DFT results

[the Boltzmann equation for a metal (r2SCAN, scaled by Ziman's formula, with PBEsol's spin-orbit correction)] LuHfN2 [R-3m], spin-orbit: if heavy: r2SCAN Ziman electron-phonon resistivity at 77 K, SOC-corrected where applicable = 1.14 μΩ cm
[r2SCAN] monoclinic Al₃ZnRh [P2₁/c]: interband ε2 at 3 eV = 24, interband ε2 at 5 eV = 11
[r2SCAN+rVV10] CdIn2Se4 [P-42m]: Vzz(Se) = -15.9 ×10²¹ V/m², asymmetry parameter of the electric field gradient at Se = 0.55
[optB88-vdW] rutile SnO2 [P42/mnm]: C33 = 383 GPa, C44 = 87.2 GPa, C66 = 186 GPa; vs observed: C33 449.6 GPa (cassiterite (rutile structure), 298 K), C44 103.1 GPa (cassiterite (rutile structure), 298 K), C66 207.4 GPa (single crystal)
[r2SCAN] zinc-blende GaAs [F-43m], As on Ga's site next to Zn on Ga's site: lowest energy found relative to the nearest-neighbour configuration for defects 5.67 Å apart in charge state +1 = 0.16 eV
[r2SCAN+rVV10] tetragonal Sc₂Ba₂Sb₂P [I4/mmm]: ħω_p = 2.03 eV, rms band velocity at the Fermi level = 2.34 ×10⁵ m/s, ρ·λ = 32.9 ×10⁻¹⁶ Ω m², minimum plasma frequency = 1.26 eV, maximum plasma frequency = 2.33 eV, product of bulk resistivity and mean free path (ρ0λ) along the optimal axis = 26.7 ×10⁻¹⁶ Ω m²
[r2SCAN] Mo2Rh [I4/mmm] (remark: metallic, and in good metals electrons carry most of the heat): electronic part of the thermal conductivity at room temperature derived from the electrical resistivity via the W–F law = 78 W/m-K, B/G ratio = 3.79, longitudinal speed of sound = 5.89 km s⁻¹, shear wave velocity = 2.60 km s⁻¹, Debye-averaged speed of sound = 2.94 km s⁻¹, θD = 355 K, κph,min = 1.0 W/m-K
[r2SCAN] Ca2LaAgF8 [I4/mmm], Y substituting for Ca, 1 in 4: unit-cell edge length a = 5.575 angstrom, unit-cell parameter c = 11.56 angstrom, mean dopant-site bond length (CN = 8) = 2.293 angstrom, change in average atomic volume = 2.373 %
[r2SCAN] monoclinic RhYLa [P2₁/c]: spectral position of the reflectivity minimum = 470 nm, reflectivity at the bottom of the spectral dip = 41 %
[HSE06] SrNiF6 [R-3m], (11-20) surface, ending in 2 F over SrNiF2, from the bulk band edges: CBM depth below vacuum = 7.0 eV
[r2SCAN+rVV10] orthorhombic Rb₄Cl₃F [Cmmm]: Vzz(F) = 0.42 ×10²¹ V/m², asymmetry parameter of the electric field gradient at F = 0.04
[HSE06] tetragonal Zr₂Se [P4/nmm]: calculated bandgap energy = 0.0 eV
[r2SCAN] cubic CuNi₂Sb [Fm-3m]: DOS at the Fermi level (SOC included) = 0.47 per eV per atom
[r2SCAN] tetragonal Co₂ScSiB [I4mm] (remark: metallic, and in good metals electrons carry most of the heat): electronic part of the thermal conductivity at room temperature derived from the electrical resistivity via the W–F law = 72 W/m-K, B/G ratio = 1.51, longitudinal speed of sound = 7.88 km s⁻¹, shear wave velocity = 4.67 km s⁻¹, Debye-averaged speed of sound = 5.18 km s⁻¹, θD = 681 K, κph,min = 1.9 W/m-K
[r2SCAN+rVV10] RbMgP [P4/nmm]: conduction-band density-of-states effective mass = 0.45 m₀, effective density of states for electrons at room temperature = 7.7e+18 per cm³, energy of the next conduction band above the lowest one = 0.00 eV, effective mass of holes = 0.94 m₀, density of states effective mass of holes = 2.4 m₀, 300 K effective density of valence-band states NV = 9.6e+19 per cm³
[r2SCAN] tetragonal Pd₄TiSr₂Sb₃ [P-4m2]: worst-axis ρ0λ = 48.1 ×10⁻¹⁶ Ω m², spin polarisation of the current = -29 %
[r2SCAN+rVV10] ScSe(100)/InSb(110) interface (remark: this method failed a lab check: work of separation): W_sep = 0.717 J m⁻²
[SevenNet-l3i5 (machine-learned potential)] orthorhombic CuSr₂S₃ [Immm]: atomic volume = 24 Å³ per atom
[PBEsol] tetragonal NbRuO₄ (110) surface [I4₁md], d_slab = 9.6 Å: DOS near EF (about ±0.2 eV) = 0.408 states/eV per atom, electron spin polarization in an energy window around EF = -6.31 %, largest local spin magnetic moment μ_spin = 0.533 μ_B
[r2SCAN+rVV10] orthorhombic iridium hexafluoride: calculated smallest direct gap = 1.48 eV, calculated band-gap energy (incl. SOC) = 1.18 eV
[r2SCAN] tetragonal Ga₂Pt₉V [P4/mmm]: unsigned on-site spin magnetic moment (V, w/ SOC) = 1.29 μ_B, total ms (with SOC) = 0.79 μB per formula unit
[r2SCAN] monoclinic ZrNpU₂N₄ [P2/m]: DOS at the Fermi level (SOC included) = 0.69 per eV per atom
[HSE06+D3(BJ)] HfZrSSe3 [Pm]: calculated bandgap energy = 1.2 eV
[HSE06] orthorhombic Sn₂PtCdO₆ [Cmmm], under uniaxial strain of +1.5% in the [001] direction: strain energy Es = 2.171 meV/atom, uniaxial stress (tension positive) = 3.728 GPa
[r2SCAN] orthorhombic In₄Ba₃ [Immm]: atomic volume = 39 Å³ per atom
[r2SCAN] rhombohedral RhDyBa₃O₆ [R-3c]: conduction-band density-of-states effective mass = 8.1 m₀, effective density of states for electrons at room temperature = 5.8e+20 per cm³, energy of the next conduction band above the lowest one = 0.00 eV
[r2SCAN+rVV10] monoclinic Cu₂NaRb₃P₂ [Pm]: Bader partial charge averaged over Rb sites = 0.71 e, Bader partial charge averaged over Na sites = 0.80 e, Bader partial charge averaged over Cu sites = -0.10 e, Bader partial charge averaged over P sites = -1.38 e
[LDA] Ga4AlAs2Sb3 [Cm], neutral Ga-on-Sb antisite (site 2 of 3), 30-atom cell: calculated highest occupied to lowest unoccupied eigenvalue gap = 0.000 eV
[r2SCAN+U] Ti3VO8 [C222]: average atomic basin volume of titanium from Bader analysis = 6.9 Å3, average atomic basin volume of vanadium from Bader analysis = 6.9 Å3, average atomic basin volume of oxygen from Bader analysis = 13.7 Å3
[r2SCAN+D4] TiRh [P4/mmm]: unit-cell edge length a = 2.938 angstrom, unit-cell parameter c = 3.385 angstrom; vs observed: a = 4.173 Å (CuAu type)
[r2SCAN] tetragonal Mo₃Nb₂ [P4/mmm]: width of the energy range where the principal components of Re ε differ in sign = 0.00 eV, average interband dielectric loss factor ε″ over the 800–2500 nm band = 33
[r2SCAN+rVV10] triclinic C₆H₁₅Cl₃N₃P₃ [P-1]: me*[100] = 0.29 m₀, effective mass of electrons at an angle of 3° to [01−1] = 14 m₀